Computed values

formula, space group, system, functional, remark, result, experiment
La2ZrS5, Pnma, -, HSE06+SOC, -, intrinsic carrier density at 900 K 5.5e+14 per cm³, -
monoclinic KAuZrS₃, P2₁/m, -, r2SCAN shifted to the HSE06 gap, -, calculated absorption onset relative to the band gap 0.04 eV; direct absorption onset at α = 10 μm⁻¹ 0.69 eV; α_dir(589 nm) 15 per μm; maximum theoretical PV efficiency for a 0.5-micrometer-thick absorber (direct absorption only) 14.6 %, -
Pm-3m ThRh3(100) on Fm-3m Ir(100), -, -, r2SCAN+rVV10, -, ideal work of separation 4.86 J/m2; shortest distance across the interface 2.51 angstrom; contact potential across the interface -0.852 eV, -
cubic Be₄B₆O₁₂S, I-43m, -, r2SCAN, -, average volume of beryllium atoms by Bader partitioning 1.5 Å3; average volume of boron atoms by Bader partitioning 1.1 Å3; average volume of oxygen atoms by Bader partitioning 11.8 Å3; average volume of sulfur atoms by Bader partitioning 29.5 Å3, -
(HCl)2(Cl2), Cm, -, HSE06, -, calculated energy band gap 4.2 eV, -
tetragonal PdPt₂, I4/mmm, -, r2SCAN, -, Curie temperature TC 37 K; T_ord (mean field) 43 K; asymptotic Curie temperature 43 K; magnon bandwidth 76 meV, -
Cu2Cd3(PO4)4, P1, -, "AMSET without the carriers' screening of phonons (r2SCAN's bands fitted to HSE06's, with spin-orbit coupling)", -, "Fröhlich scattering fraction for electrons in the impurity-free crystal at 900 K 92 %; best-to-worst-axis S²σ ratio at 900 K from AMSET, at the electron concentration that maximizes the best-axis S²σ 23.5; peak n-type thermoelectric power factor S²σ at 900 K along the most favorable axis, from AMSET 0.4 μW/(cm K²); n-type electrical conductivity from AMSET at a carrier density of 10¹⁹ cm⁻³ and T = 900 K 0.00 S/cm; electron mobility at n = 10¹⁹ cm⁻³ and 900 K (AMSET) 0.0 cm²/(V s)", -
rhombohedral GaAl₄PSb₄, R3m, -, r2SCAN, -, minimum optical phonon frequency ω_min at the Γ point (imaginary modes negative) 39.25 1/cm, -
Ti3VRh12, P4/mmm, -, r2SCAN, -, bulk modulus B0 259 GPa, -
orthorhombic ZnSiAsP, I2₁2₁2₁, "Zn vacancy defect, defect formation energy minimized over growth conditions", r2SCAN with HSE06 band edges, further charges may be stable, formation energy ΔEf with the Fermi level at the center of the bandgap 1.53 eV, -
trigonal titanium dibromide, P-3m1, "(10-11) slab, terminated by Br over Ti, from the bulk band edges", r2SCAN+U+rVV10, -, E_vac − E_VBM 5.8 eV, -
nabimusaite (KCa₁₂Si₄O₁₈(SO₄)₂F), -, T = 300 K, r2SCAN, -, lattice thermal conductivity along the a axis 2.0 W/(m·K); b-axis lattice thermal conductivity 2.0 W/(m·K); c-axis lattice thermal conductivity 1.5 W/(m·K), -
L10 FeNi, P4/mmm, [001] axis strained uniaxially by +1.2%, PBEsol+SOC, -, total magnetic moment per atom 1.6 Bohr magnetons per atom, "unstrained Fe0.5Ni0.5 (alloy, Fm-3m): saturation moment per atom 1.65 μB (magnetisation)"
Tl3ErSc2Te6, C2/m, -, r2SCAN+rVV10, 4f levels left out, calculated Eg (direct) 0.79 eV, -
CoPt₀.₅Sn₀.₅F₆, R-3, random mixed crystal, r2SCAN+U, -, mean Pt–F NN distance 1.95 angstrom; mean Sn–F NN distance 1.97 angstrom, -
tetragonal Cs₃Re₂OF₁₀, I4/mmm, -, r2SCAN, -, ΔE_hull 3 meV/atom; cohesive energy 4.49 eV/atom; density ρ 4.89 g/cm³; DFT+SOC formation energy -2.689 eV/atom, -
hexagonal FeCoSi, P6₃/mmc, -, r2SCAN+SOC, -, orbital moment μL of Co for spins parallel to the c axis 0.033 μB; orbital magnetic moment of cobalt with spins along the a axis 0.039 μB, -
triclinic NiRe₂O₈·4H₂O, P-1, -, r2SCAN+U+rVV10, -, elastic modulus c44 17.5 GPa; elastic modulus c55 13.1 GPa; elastic modulus c66 21.7 GPa; elastic modulus c14 -2.5 GPa; elastic modulus c15 2.1 GPa; elastic modulus c16 -8.6 GPa, -
triclinic Yb₂NCl₃, P-1, -, r2SCAN, -, mean Bader charge on ytterbium atoms 1.71 e; mean Bader charge on nitrogen atoms -1.07 e; mean Bader charge on chlorine atoms -0.78 e, -
orthorhombic BaCoOS, Cmcm, T = 300 K, r2SCAN, -, phonon thermal conductivity in the a direction inside one 100 nm grain 2.5 W/(m·K); lattice thermal conductivity along the b axis within a single 100 nm grain 1.8 W/(m·K); intragrain lattice thermal conductivity along c for a grain size of 100 nm 3.2 W/(m·K), -
rhombohedral Y₄Ir₂Au, R-3m, -, r2SCAN, -, CIELAB lightness 75; color coordinate a* 2; CIELAB yellow-blue coordinate b* 9; CIELAB chroma 9, -
rhombohedral Co₃FeS₈, R-3, -, r2SCAN, -, shear modulus 80.2 GPa; E 198 GPa; transverse contraction ratio 0.23; density ρ 4.89 g/cm³; bulk modulus B 124 GPa; universal anisotropy index A^U 0.10, -
Bi2PdO4, P4/ncc, -, r2SCAN, -, root-mean-square displacement of bismuth along the c axis at 298 K 0.091 angstrom; root-mean-square displacement of bismuth perpendicular to the c axis at 298 K 0.095 angstrom; root-mean-square displacement of palladium along the c axis at 298 K 0.075 angstrom; root-mean-square displacement of palladium perpendicular to the c axis at 298 K 0.082 angstrom; root-mean-square displacement of oxygen along the c axis at 298 K 0.103 angstrom; root-mean-square displacement of oxygen perpendicular to the c axis at 298 K 0.101 angstrom, -
rhombohedral Ti₄V(PO₄)₆, R-3, -, r2SCAN+U, -, shortest P–O bond length 1.51 angstrom; shortest Ti–O bond length 1.87 angstrom; shortest V–O bond length 2.19 angstrom, -
orthorhombic ZrTa₃Ni₂, Fmm2, -, r2SCAN, -, shear modulus 57.3 GPa; E 157 GPa; transverse contraction ratio 0.37; density ρ 13 g/cm³; bulk modulus B 200 GPa; universal anisotropy index A^U 0.98, -
monoclinic KLiNd₂Mo₄O₁₆, C2/c, -, r2SCAN, 4f levels left out, calculated Eg (direct) 3.74 eV, -
tetragonal VMo₄Ir₅, P4/mmm, -, r2SCAN, -, elastic modulus c11 647 GPa; elastic modulus c12 101 GPa; elastic modulus c13 226 GPa; elastic modulus c33 537 GPa; elastic modulus c44 213 GPa; elastic modulus c66 97.7 GPa, -
rhombohedral AgPdSe₂, R3m, -, r2SCAN, -, silver electric field gradient (Vzz) -8.02 ×10²¹ V/m²; asymmetry parameter of the electric field gradient at Ag 0.00, -
rhombohedral Sn₆PbSi₃, R3m, -, PBEsol, -, volume per atom 31 Å3/atom, -
triclinic Na₄Si₂S₅, P-1, -, r2SCAN, -, effective mass of electrons (28° from the normal to the a–c plane) 0.51 m_0; effective mass mn* for electrons 20° away from [1−1−1] 0.81 m_0; me* (24° from [100]) 1.4 m_0, -
orthorhombic La₂Au₅Al₅, Pmmm, -, r2SCAN, -, number of electrons in occupied 3p states per Al atom 2.4; barycentre of the filled part of the Al 3p band referenced to the Fermi energy -3.56 eV, -
TlLaW2O8, C2/m, -, r2SCAN shifted to the HSE06 gap, -, "refractive index n along [010] at λ = 589 nm 2.21; RI at 589 nm (22° from the c axis) 2.22; n (λ = 589 nm, E at 14° to a) 2.30", -